At the r2SCAN+rVV10 level, monoclinic In2HfS3 (P21/m, #11) shows a nearest-neighbour Hf–S distance of 2.49 Å and a nearest-neighbour In–S distance of 2.75 Å.

At the r2SCAN + spin-orbit coupling level, holes in Ba4O3 (P-43m) (remark: The undoped crystal's own electrons and holes change the coefficient by 10 μV/K or more up to 10¹⁸ per cm³ at 300 K, up to 10¹⁹ at 600 K and up to 10²⁰ at 900 K, and the second set's often at heavier doping and lower temperature too. Those values, of which some even have their sign reversed, hang on the gap, and on giving electrons and holes the same relaxation time. r2SCAN usually makes a gap too narrow. HSE06 gives these bands a gap of 0.46 eV) shows a S at carrier concentration 1e+18 cm⁻³ and T = 900 K of -22 uV/K, a S at carrier concentration 1e+19 cm⁻³ and T = 900 K of 10 uV/K, a S at carrier concentration 1e+20 cm⁻³ and T = 900 K of 199 uV/K and a S at carrier concentration 1e+21 cm⁻³ and T = 900 K of 126 uV/K.

At the r2SCAN meta-GGA level, K3MnCr2S6 (C2/m) shows a nearest-neighbour Mn–S distance of 2.40 Å, a nearest-neighbour Cr–S distance of 2.44 Å and a nearest-neighbour K–S distance of 3.08 Å.

At the DFT (PBEsol) level, Gd6TeO12 (R-3) shows a lowest optical-branch frequency at the BZ center (negative for an imaginary mode) of 87.66 cm-1.

According to DFT-LDA, the monoclinic YMoN3(110) surface (P21/m, #11) (11.9 Å slab) has a surface EA of 4.5 eV.

According to HSE06 + spin-orbit coupling, holes in the valence band of monoclinic YScO2Te (P21/m, #11) has a S at carrier concentration 1e+18 cm⁻³ and T = 300 K of 489 uV/K, a S at carrier concentration 1e+19 cm⁻³ and T = 300 K of 295 uV/K, a S at carrier concentration 1e+20 cm⁻³ and T = 300 K of 129 uV/K and a S at carrier concentration 1e+21 cm⁻³ and T = 300 K of 24 uV/K.

At the DFT (PBEsol) level, a 2D form of PuI3 (remark: doubtful) shows an average DOS within approximately ±0.2 eV of the Fermi level of 2.151 states/eV per atom and a spin polarisation near the Fermi level of 100 %.

At the HSE06 + spin-orbit coupling level, n-type carriers in orthorhombic Cs(NH3)NH2 (Pnma, #62) shows a maximum PF/τ at room temperature of 2.7 ×10¹⁰ W/(m K² s), a maximum PF/τ at 600 K of 7.5 ×10¹⁰ W/(m K² s) and a maximum PF/τ at 900 K of 14 ×10¹⁰ W/(m K² s).

At the HSE06 hybrid DFT level, triclinic Tl2PbUBr8 (P-1, #2) shows a max abs(m) in U atomic spheres of 1.94 μB.

According to r2SCAN meta-GGA, Ti2GeC MAX phase (remark: without LO-TO splitting) has a top zone-centre optical mode of 628 cm-1.

At the HSE06 + spin-orbit coupling level, monoclinic Sc2GeTe4 (C2/m, #12) shows an intrinsic S at room temperature (DOS scattering model) of -130 uV/K, an intrinsic S at T = 600 K (DOS scattering model) of -10 uV/K and an intrinsic S at T = 900 K (DOS scattering model) of -8 uV/K.

According to HSE06 hybrid DFT, monoclinic GdHCl2 (P21/m, #11) has a calculated E_gap of 4.5 eV.

At the HSE06 hybrid DFT level, F replacing S (F_S) in tetragonal Al2CS (I-42d, #122) shows a (+/0) thermodynamic transition level above the valence band edge of 2.48 eV and a (+/0) thermodynamic transition level below the conduction band edge of 0.05 eV.

At the r2SCAN+U+rVV10 level, triclinic (NH4)2Ni(H2P2O7)2·2H2O (P-1, #2) shows a VBM offset between the two spin channels of 0.06 eV and an opposite-spin conduction band edge above the CBM of 0.57 eV.

According to a hybrid's calculation of manganese's light (HSE06 ΔSCF on r2SCAN+U's structure, scaled to measurement), orthorhombic ZnSiN2 has a Mn²⁺ emission energy of 2.053 eV.

According to r2SCAN meta-GGA, the monoclinic Ni3Te2Se4(010) surface (C2/m, #12) (7.3 Å slab) has an average nearest-neighbor distance of 2.323 Å, a z_max − z_min of the slab's atomic positions of 5.513 Å and a minimum interatomic distance of 2.226 Å.

According to r2SCAN meta-GGA, TaFeB (Pmma) has a density of states at the Fermi energy including spin-orbit interaction of 0.41 per eV per atom and a cohesive energy including spin-orbit coupling of 6.65 eV per atom.

At the DD-r2SCANH level, monoclinic C18H10Cl2P2 (P21/c, #14) shows a calculated min. direct gap of 4.482 eV.

At the r2SCAN meta-GGA level, the hexagonal LaVGe3(0001) surface (P63/mmc, #194) (outermost layer a half layer of V, subsurface LaGe3) shows a magnetic moment within the atomic spheres of the uppermost V atoms of 1.97 μB.

At the CAM-B3LYP level, ZnSc2S4 (Fd-3m) (on the r2SCAN structure) shows a calculated E_gap of 4.3 eV. As measured, it has an optical gap of 2.1 eV (spinel, optical absorption).

According to r2SCAN meta-GGA, weberite-type La3TaO7 (-0.5% [100] uniaxial strain) has a lowest optical-branch frequency at the BZ center (negative for an imaginary mode) of -32.31 cm-1, a one-third of the trace of the high-frequency dielectric tensor of 4.476 and a static refractive index n(0) averaged over directions of 2.115.

According to r2SCAN meta-GGA, cubic Cs2NaCuF6 (Fm-3m, #225) has a nearest-neighbour Cu–F distance of 1.92 Å, a nearest-neighbour Na–F distance of 2.41 Å and a nearest-neighbour Cs–F distance of 3.07 Å.

According to r2SCAN+rVV10 shifted to the HSE06 gap, monoclinic Rb3KAg2Sb2 (Pm, #6) has a refractive index at 589 nm in a direction 37° from the a axis of 2.78, a n_b(589 nm) of 3.45 and a n(589 nm) at 51° from c of 3.58.

At the r2SCAN+rVV10 with HSE06 band edges level, the Tb vacancy (V_Tb) in rhombohedral Tb7RhI12 (R-3, #148) (3a site (0, 0, 0), most favorable growth conditions for the defect) (remark: further charges may be stable) shows a formation energy with the Fermi level at midgap of 0.16 eV.